Calculated properties

According to r2SCAN+D3(BJ), K2AgRhF6 [Fm-3m] has an orientationally averaged electronic relative permittivity ε_r,∞ of 3.219, a n_∞ (orientational average) of 1.794 and a linear birefringence (e-ray index minus o-ray index) of 0.000. According to r²SCAN, triclinic Ag2CdZn3Ga2S8 [P1] has a hole Fröhlich coupling constant of 1.2 and an electron Fröhlich coupling constant of 0.50. According to r²SCAN, triclinic In2Ir2O7(OH) [P1] has a formation energy from the elements of -1.22 eV/atom. At the r2SCAN+rVV10 level, orthorhombic HfSnO4 [Pnc2] shows a formation energy from the elements of -2.87 eV/atom. At the r2SCAN shifted to the HSE06 gap level, Ca2ZnMoN4 [Pmn21] shows a direct absorption onset at α = 1 μm⁻¹ of 3.46 eV, a calculated absorption onset relative to the band gap of 0.10 eV, a direct absorption onset at α = 10 μm⁻¹ of 3.78 eV, a direct absorption coefficient at 589 nm of 0.00 per μm and an ideal solar cell efficiency for a 0.5 μm thick absorber with direct absorption only of 1.4 %. According to r²SCAN, rhombohedral Sr6CdHf(BO3)6 [R-3] has an electron–LO-phonon coupling constant α_e of 3.23, an E_b (electron polaron) of 177 meV, a m*_pol (electron) of 1.3 m₀, a hole polaron coupling constant (Froehlich alpha) of 8.63 and an effective LO phonon energy ħω_LO of 52 meV. According to r2SCAN+U, monoclinic wolframite-type CuWO4 [P2/c] has a largest site-resolved magnetic moment of 0.74 Bohr magnetons, a μ_0M of 0.00 T and an energy by which FM order is favored over the best competing order of -9 meV per magnetic atom. In the lab, CuWO4 (P-1) shows an ordered moment of 0.67 μB (for Cu). According to r²SCAN, tetragonal Ba3ScZn4 [P4/mmm] has an interband ε_2 at 0.5 eV of 63, an interband ε_2 at 0.75 eV of 53, an interband ε_2 at 1 eV of 28, an interband ε_2 at 1.25 eV of 20, an interband ε_2 at 1.5 eV of 15 and an interband ε_2 at 2 eV of 11. According to r²SCAN, orthorhombic CdVO3Cl [Pnma] has a number of electrons in occupied 3p states per Cl atom of 5.7 and a centroid of the occupied Cl 3p PDOS (E_VBM = 0) of -1.23 eV. According to HSE06+BSE, scheelite-type BaWO4 (initial space group I41/a) has an E_b (lowest direct exciton) of 2.310 eV, an energy of the first bright exciton of 4.308 eV and a n_BSE(589 nm) of 1.889. Experiment gives it a refractive index of 1.84 (tetragonal, at 1064 nm). According to r²SCAN, VIr2Zn [P4/mmm] has an interband ε_2 at 3 eV of 23 and an interband ε_2 at 5 eV of 9.6. At the r²SCAN level, BiTaO4 [Cm] shows an a-axis lattice constant of 11.80 angstrom, a b-axis lattice constant of 3.921 angstrom, a c-axis length of 3.974 angstrom, a density of 8.224 g/cm3, a ⟨d_NN⟩ of 1.965 angstrom and a lattice parameter β (conventional cell) of 94.67 degrees. When BiTaO4 (phase not stated) is measured, the density is 9.149 g/cm³ (from XRD lattice parameters).